Computed values

When Cd4Au2K (I4/mmm) is calculated with r²SCAN, the D_calc is 9.49 g cm⁻³, the energy above the lowest-energy combination of other phases is 126 meV per atom, the cohesive energy of the solid is 1.85 eV per atom and the DOS at the Fermi level is 0.36 per eV per atom. When BaCuAlSi2 (I-4m2) is calculated with r²SCAN, the Si–Si nearest-neighbor distance is 2.52 Å, the nearest-neighbour Al–Si distance is 2.56 Å, the nearest-neighbour Cu–Si distance is 2.56 Å and the nearest-neighbour Ba–Si distance is 3.35 Å. When Mg2SrBa3Si4O14 (Cm) is calculated with r²SCAN, the C44 is 42.9 GPa, the C55 is 45.3 GPa, the C66 is 41.9 GPa, the C15 is -0.3 GPa, the C25 is -1.2 GPa and the C35 is -1.9 GPa. We ran r2SCAN+U+rVV10 on MnO2 (R-3m) and found that its average volume per atom is 10 Å³/atom. Experiment gives MnO2 (P42/mnm) a volume of 9.21 Å³/atom (diffraction). We ran r²SCAN on AlCu2Y2 (Immm) and found that its mean Bader atomic volume of yttrium is 17.1 Å3, its mean Bader atomic volume of copper is 22.9 Å3 and its mean Bader atomic volume of aluminum is 20.0 Å3. We ran r²SCAN on Cu3Rh2Mg3 (Pmmm) and found that its formation energy per atom is -0.2 eV per atom. We ran r2SCAN+U on Mn3Cu3O8 (P4_32_12) and found that its average volume per atom is 10 Å³/atom. When C4H7LiO2 (P2_1/c) is calculated with r2SCAN+rVV10, the C11 is 22.7 GPa, the C12 is 9.4 GPa, the C13 is 10.6 GPa, the C22 is 28.9 GPa, the C23 is 10.2 GPa and the C33 is 15.6 GPa. We ran r²SCAN on Al3CuSc2 (P6_3/mmc) and found that its average volume per atom is 17 Å³/atom. When Ga2In5Hf4 (P2/m) is calculated with r²SCAN, the Hf-5d N(E_F) per eV per Hf atom is 0.65, the In-5s N(E_F) per eV per In atom is 0.022, the In-5p N(E_F) per eV per In atom is 0.12, the Ga-4s N(E_F) per eV per Ga atom is 0.017 and the Ga-4p N(E_F) per eV per Ga atom is 0.14. When wolframite-type NbGaO4 is calculated with r2SCAN + SOC, the energy separation of the spin-split valence bands is 0.00 meV, the spin-splitting parameter α of the valence band is 0.00 eV Å, the conduction band spin-splitting energy is 0.00 meV and the conduction-band spin-splitting coefficient α is 0.00 eV Å. When Ba3Te2O9 (R-3c) (temp. 300 K) is calculated with r²SCAN, the lattice thermal conductivity κ_L in the a direction is 0.86 W/mK, the κ_L along b is 0.86 W/mK and the κ_L along c is 1.3 W/mK. We ran r2SCAN + SOC on conduction electrons in KVO2(SeO4)·3H2O (P2_1) and found that its absolute Seebeck coefficient S(T = 600 K) at doping level N = 1e+18 cm⁻³ is -783 μV K⁻¹, its absolute Seebeck coefficient S(T = 600 K) at doping level N = 1e+19 cm⁻³ is -585 μV K⁻¹, its absolute Seebeck coefficient S(T = 600 K) at doping level N = 1e+20 cm⁻³ is -386 μV K⁻¹ and its absolute Seebeck coefficient S(T = 600 K) at doping level N = 1e+21 cm⁻³ is -185 μV K⁻¹. We ran HSE on Fe on Si's site in amorphous HfSiO4 (mean over sites) (remark: this method missed its lab check; a learned potential made the glass) and found that its vertical CTL (+1 → 0) vs. VBM is 2.68 eV, its E_c − E_vert(+1→0) is 3.26 eV, its vertical CTL (0 → -1) vs. VBM is 3.09 eV, its E_c − E_vert(0→-1) is 2.85 eV, its vertical CTL (-1 → 0) vs. VBM is 0.28 eV and its E_c − E_vert(-1→0) is 5.67 eV. We ran r2SCAN+rVV10 with HSE06 band edges on Fddd Sc2S3(001) on Pn-3m SiC2N4(110) and found that its ΔE_v (Sc2S3 relative to SiC2N4) is 1.05 eV and its ΔE_c (Sc2S3 relative to SiC2N4) is -2.58 eV. We ran HSE06+D3 on a two-dimensional (2D) nanosheet of ZrSe2 (P6_3mc) (2L) and found that its theoretical direct gap E_g,dir is 1.855 eV and its hole effective mass (harmonic mean over directions) is 0.197 m_e. When bulk ZrSe2 (P-3m1) is measured, the smallest direct gap is 1.61 eV. When Chevrel phase Mo6YbSe8 is calculated with r²SCAN, the Yb-site μ_spin magnitude (incl. SOC) is 0.19 μ_B and the net spin moment with SOC is 0.18 μB per formula unit. When Sc4Sb2TeSe (P2/m) is calculated with r²SCAN, the nearest-neighbour Sc–Sb distance is 2.85 Å, the nearest-neighbour Sc–Se distance is 2.85 Å and the nearest-neighbour Sc–Te distance is 2.94 Å. When the Vac_O defect in SnTiO3 (P2_1/m) (crystallographic site 2e, x/a = 0.81, y/b = 0.25, z/c = 0.33) is calculated with HSE, the transition level ε(+2/+1) measured from the VBM is 1.44 eV, the transition level ε(+2/+1) measured down from the CBM is 1.64 eV, the transition level ε(+1/0) measured from the VBM is 2.03 eV, the transition level ε(+1/0) measured down from the CBM is 1.05 eV, the transition level ε(0/-1) measured from the VBM is 2.15 eV and the transition level ε(0/-1) measured down from the CBM is 0.93 eV. We ran r2SCAN+rVV10 on a bilayer with WSeTe on top of MoSSe and found that its binding energy between the layers is 17.82 meV Å⁻², its interlayer spacing is 3.778 Å and its interface dipole is -0.092 eV. We ran PET-MAD-S 1.6 (machine-learned potential) on ordered Ta0.5Nb0.5N (Imm2) and found that its VRH shear modulus G is 215.4 GPa, its polycrystalline Young's modulus (Hill) is 512.0 GPa, its polycrystalline Poisson's ratio ν (Hill average) is 0.189, its aggregate compressional wave velocity V_P is 6.960 km/s, its transverse elastic wave velocity in the polycrystal is 4.311 km/s and its θ_D from the mean sound velocity is 640.0 K. When Ag3InSnBi (R3) is calculated with DFT-LDA (remark: doubtful), the density of states within about 0.2 eV of the Fermi energy is 0.311 states/eV per atom. We ran r2SCAN+rVV10 on AgCe3K4S8 (R-3m) and found that its formation energy per atom is -1.8 eV per atom. We ran r²SCAN on a (001) slab of Ru3LuO9 (P2_1/m) (2 O termination above 2 O and Ru2O, from the bulk band edges) and found that its surface electron affinity is 6.6 eV. When a (10-13) slab of Sn4Ba3Ge2 (P3m1) is calculated with r²SCAN, the γ_surf is 0.6 J/m². We ran r2SCAN + SOC on Ga2PbO4 (Ama2) and found that its energy separation of the spin-split valence bands is 15 meV, its spin-splitting parameter α of the valence band is 0.11 eV Å, its conduction band spin-splitting energy is 220 meV and its conduction-band spin-splitting coefficient α is 1.1 eV Å. When CrWB2 (Amm2) is calculated with r²SCAN, the C11 is 557 GPa, the C12 is 173 GPa, the C13 is 158 GPa, the C22 is 510 GPa, the C23 is 184 GPa and the C33 is 539 GPa. We ran r2SCAN+rVV10 on tetragonal PdSe(110) covered by orthorhombic CaBr2(100) and found that its work per unit area to separate the interface into two free surfaces is 0.16 J/m², its shortest interfacial contact distance is 2.81 Å and its interface dipole is 0.95 eV. When Ti5Sb8 (I4_122) is calculated with r²SCAN, the product of resistivity and electron mean free path along the least favourable axis is 114 ×10⁻¹⁶ Ω m². We ran r2SCAN with HSE06 band edges on Al on Mg's site in MgZn2(AsO4)2 (P21/c) (remark: further charges may be stable) and found that its no. of unpaired e⁻ (charge +1) is 0.00 and its no. of unpaired e⁻ (charge 0) is 1. When rhombohedral NaLuS2(0001) with an orthorhombic InVO4(010) overlayer is calculated with r2SCAN+rVV10 with HSE06 band edges, the ΔE_v (InVO4 relative to NaLuS2) is -3.90 eV and the ΔE_c (InVO4 relative to NaLuS2) is -2.50 eV. We ran r²SCAN on CaHgZn2S4 (I-42m) and found that its formation energy per atom is -1.0 eV per atom.